First-principles data

Na2FeTcF8 (space group Cmmm, orthorhombic); r²SCAN+U shifted to the HSE06 gap; long-wavelength refractive index: 1.53; electronic dielectric constant: 2.34; index of refraction at 589 nm: 1.55; birefringence in the long-wavelength limit: 0.081; birefringence at 589 nm: 0.104; optical absorption edge at 1 μm⁻¹ (direct transitions only): 3.58 eV
SrYAuSe2S (space group Cmcm, orthorhombic); r²SCAN shifted to the HSE06 gap; long-wavelength refractive index: 2.66; electronic dielectric constant: 7.09; index of refraction at 589 nm: 2.95; birefringence in the long-wavelength limit: 0.018; birefringence at 589 nm: 0.079; optical absorption edge at 1 μm⁻¹ (direct transitions only): 2.27 eV
AcIBrF (space group R3m); r²SCAN shifted to the HSE06 gap + spin-orbit coupling; long-wavelength refractive index: 1.92; electronic dielectric constant: 3.70; index of refraction at 589 nm: 1.97; birefringence in the long-wavelength limit: 0.026; birefringence at 589 nm: 0.028; Abbe coefficient: 28
Li2Tl2NpS4 (space group C2/m, monoclinic); r²SCAN shifted to the HSE06 gap; long-wavelength refractive index: 2.47; electronic dielectric constant: 6.08; index of refraction at 589 nm: 2.65; birefringence in the long-wavelength limit: 0.120; birefringence at 589 nm: 0.163; optical absorption edge at 1 μm⁻¹ (direct transitions only): 2.54 eV
Dy(IO3)3 (space group P21/c, monoclinic); r²SCAN shifted to the HSE06 gap; long-wavelength refractive index: 1.97; electronic dielectric constant: 3.90; index of refraction at 589 nm: 2.02; birefringence in the long-wavelength limit: 0.096; birefringence at 589 nm: 0.105; Abbe coefficient: 29
Ba3SrCa2Mo2O12 (space group P-4m2, tetragonal); r²SCAN shifted to the HSE06 gap; long-wavelength refractive index: 2.13; electronic dielectric constant: 4.55; index of refraction at 589 nm: 2.21; birefringence in the long-wavelength limit: 0.000; birefringence at 589 nm: 0.000; Abbe coefficient: 18
RbTl2AsBr6 (space group R-3, rhombohedral); r²SCAN+rVV10 shifted to the HSE06 gap; long-wavelength refractive index: 2.12; electronic dielectric constant: 4.49; index of refraction at 589 nm: 2.24; birefringence in the long-wavelength limit: 0.001; birefringence at 589 nm: 0.004; Abbe coefficient: 12
TaPtAl (space group F-43m, cubic); r²SCAN shifted to the HSE06 gap; long-wavelength refractive index: 4.23; electronic dielectric constant: 17.9; index of refraction at 589 nm: 5.20; optical absorption edge at 1 μm⁻¹ (direct transitions only): 1.21 eV; calculated E_onset − Eg: 0.00 eV; optical absorption edge at 10 μm⁻¹ (direct transitions only): 1.66 eV
BaP4O11 (space group P21/c, monoclinic); r²SCAN shifted to the HSE06 gap; long-wavelength refractive index: 1.48; electronic dielectric constant: 2.20; index of refraction at 589 nm: 1.49; birefringence in the long-wavelength limit: 0.036; birefringence at 589 nm: 0.037; Abbe coefficient: 77
C18H12Br2F4N2 (space group P-1, triclinic); r²SCAN+rVV10 shifted to the HSE06 gap; long-wavelength refractive index: 1.78; electronic dielectric constant: 3.17; index of refraction at 589 nm: 1.83; birefringence in the long-wavelength limit: 0.444; birefringence at 589 nm: 0.504; Abbe coefficient: 19
C6H20N2O9Pt (space group P-1); r²SCAN+rVV10 shifted to the HSE06 gap; long-wavelength refractive index: 1.66; electronic dielectric constant: 2.75; index of refraction at 589 nm: 1.68; birefringence in the long-wavelength limit: 0.071; birefringence at 589 nm: 0.075; Abbe coefficient: 43
orthorhombic AgNO3; r²SCAN shifted to the HSE06 gap; long-wavelength refractive index: 1.81; electronic dielectric constant: 3.29; index of refraction at 589 nm: 1.86; birefringence in the long-wavelength limit: 0.140; birefringence at 589 nm: 0.149; Abbe coefficient: 26; vs measured: refractive index 1.744 (293 K)
C7H16N8O4S2 (space group C2, monoclinic); r²SCAN+rVV10 shifted to the HSE06 gap; long-wavelength refractive index: 1.75; electronic dielectric constant: 3.08; index of refraction at 589 nm: 1.79; birefringence in the long-wavelength limit: 0.211; birefringence at 589 nm: 0.234; Abbe coefficient: 26
LuSc3(BO3)4 (space group P-1, triclinic); r²SCAN shifted to the HSE06 gap; long-wavelength refractive index: 1.81; electronic dielectric constant: 3.26; index of refraction at 589 nm: 1.83; birefringence in the long-wavelength limit: 0.065; birefringence at 589 nm: 0.067; Abbe coefficient: 56
C15H13FN2O3 (space group P-1, triclinic); r²SCAN+rVV10 shifted to the HSE06 gap; long-wavelength refractive index: 1.83; electronic dielectric constant: 3.34; index of refraction at 589 nm: 1.89; birefringence in the long-wavelength limit: 0.525; birefringence at 589 nm: 0.619; Abbe coefficient: 16
CaV2O5 (space group Pmmn, orthorhombic); r²SCAN+U shifted to the HSE06 gap; long-wavelength refractive index: 1.99; electronic dielectric constant: 3.96; index of refraction at 589 nm: 2.04; birefringence in the long-wavelength limit: 0.169; birefringence at 589 nm: 0.170; Abbe coefficient: 26
BaPbOsO6 (space group P312); r²SCAN shifted to the HSE06 gap + spin-orbit coupling; long-wavelength refractive index: 3.60; electronic dielectric constant: 13.0; birefringence in the long-wavelength limit: 1.807; birefringence at 589 nm: 1.443; optical absorption edge at 1 μm⁻¹ (direct transitions only): 1.13 eV; calculated E_onset − Eg: 0.13 eV
YInO3 (space group R-3c, rhombohedral); r²SCAN shifted to the HSE06 gap; long-wavelength refractive index: 1.99; electronic dielectric constant: 3.95; index of refraction at 589 nm: 2.03; birefringence in the long-wavelength limit: 0.104; birefringence at 589 nm: 0.105; Abbe coefficient: 36
SrThBr6 (space group Pmma, orthorhombic); r²SCAN+rVV10 shifted to the HSE06 gap; long-wavelength refractive index: 2.04; electronic dielectric constant: 4.16; index of refraction at 589 nm: 2.10; birefringence in the long-wavelength limit: 0.062; birefringence at 589 nm: 0.069; Abbe coefficient: 23
Nd2CuO4 (space group Cmce); r²SCAN shifted to the HSE06 gap; long-wavelength refractive index: 2.17; electronic dielectric constant: 4.70; index of refraction at 589 nm: 2.25; birefringence in the long-wavelength limit: 0.224; birefringence at 589 nm: 0.307; Abbe coefficient: 17
La2SbN (space group Pnma, orthorhombic); r²SCAN+rVV10 shifted to the HSE06 gap; long-wavelength refractive index: 3.54; electronic dielectric constant: 12.5; index of refraction at 589 nm: 4.02; birefringence in the long-wavelength limit: 0.733; birefringence at 589 nm: 0.389; optical absorption edge at 1 μm⁻¹ (direct transitions only): 0.57 eV
LiCa2PuO6 (space group P21/c, monoclinic); r²SCAN shifted to the HSE06 gap; long-wavelength refractive index: 2.13; electronic dielectric constant: 4.53; index of refraction at 589 nm: 2.22; birefringence in the long-wavelength limit: 0.027; birefringence at 589 nm: 0.031; Abbe coefficient: 15
Ca2MgSbAs (space group Cmc21); r²SCAN+rVV10 shifted to the HSE06 gap; long-wavelength refractive index: 2.91; electronic dielectric constant: 8.46; index of refraction at 589 nm: 3.52; birefringence in the long-wavelength limit: 0.034; birefringence at 589 nm: 0.239; optical absorption edge at 1 μm⁻¹ (direct transitions only): 1.80 eV
C13H11NOS (space group P21, monoclinic); r²SCAN+rVV10 shifted to the HSE06 gap; long-wavelength refractive index: 1.83; electronic dielectric constant: 3.34; index of refraction at 589 nm: 1.88; birefringence in the long-wavelength limit: 0.151; birefringence at 589 nm: 0.172; Abbe coefficient: 23
Sc2CBr2 (space group R-3m); r²SCAN+rVV10 shifted to the HSE06 gap; long-wavelength refractive index: 2.67; electronic dielectric constant: 7.12; index of refraction at 589 nm: 3.60; birefringence in the long-wavelength limit: 0.255; birefringence at 589 nm: 1.193; optical absorption edge at 1 μm⁻¹ (direct transitions only): 2.01 eV
CsZnBP2O8 (space group P-1, triclinic); r²SCAN shifted to the HSE06 gap; long-wavelength refractive index: 1.57; electronic dielectric constant: 2.46; index of refraction at 589 nm: 1.58; birefringence in the long-wavelength limit: 0.013; birefringence at 589 nm: 0.013; Abbe coefficient: 83
Co2Sn3S3 (space group R-3, rhombohedral); r²SCAN shifted to the HSE06 gap; long-wavelength refractive index: 3.90; electronic dielectric constant: 15.2; index of refraction at 589 nm: 5.10; birefringence in the long-wavelength limit: 0.093; birefringence at 589 nm: 0.358; optical absorption edge at 1 μm⁻¹ (direct transitions only): 1.30 eV
C30H22 (space group P-1); r²SCAN+rVV10 shifted to the HSE06 gap; long-wavelength refractive index: 1.88; electronic dielectric constant: 3.55; index of refraction at 589 nm: 1.96; birefringence in the long-wavelength limit: 0.315; birefringence at 589 nm: 0.385; Abbe coefficient: 14
Rb2Mg(H2P2O7)2·2H2O (space group P-1); r²SCAN shifted to the HSE06 gap; long-wavelength refractive index: 1.51; electronic dielectric constant: 2.28; index of refraction at 589 nm: 1.52; birefringence in the long-wavelength limit: 0.042; birefringence at 589 nm: 0.043; Abbe coefficient: 88
Pb2ZrTiO6 (space group I4mm, tetragonal); r²SCAN shifted to the HSE06 gap; long-wavelength refractive index: 2.37; electronic dielectric constant: 5.62; index of refraction at 589 nm: 2.46; birefringence in the long-wavelength limit: 0.002; birefringence at 589 nm: 0.005; Abbe coefficient: 22; vs measured: PbZr0.5Ti0.5O3 (alloy, P4mm): refractive index 2.54 (film, ellipsometry at 633 nm); PbZr0.5Ti0.5O3 (perovskite, P4mm): electronic permittivity 5.64 (film, spectroscopic ellipsometry)
RbLiIrCl6 (space group P312, trigonal); r²SCAN+rVV10 shifted to the HSE06 gap; long-wavelength refractive index: 2.06; electronic dielectric constant: 4.24; index of refraction at 589 nm: 1.72; birefringence in the long-wavelength limit: 0.377; birefringence at 589 nm: 0.467; optical absorption edge at 1 μm⁻¹ (direct transitions only): 1.27 eV
CeNdBr5 (space group P21/m, monoclinic); r²SCAN+rVV10 shifted to the HSE06 gap; long-wavelength refractive index: 2.40; electronic dielectric constant: 5.75; index of refraction at 589 nm: 2.28; birefringence in the long-wavelength limit: 0.634; birefringence at 589 nm: 0.282; optical absorption edge at 1 μm⁻¹ (direct transitions only): 1.17 eV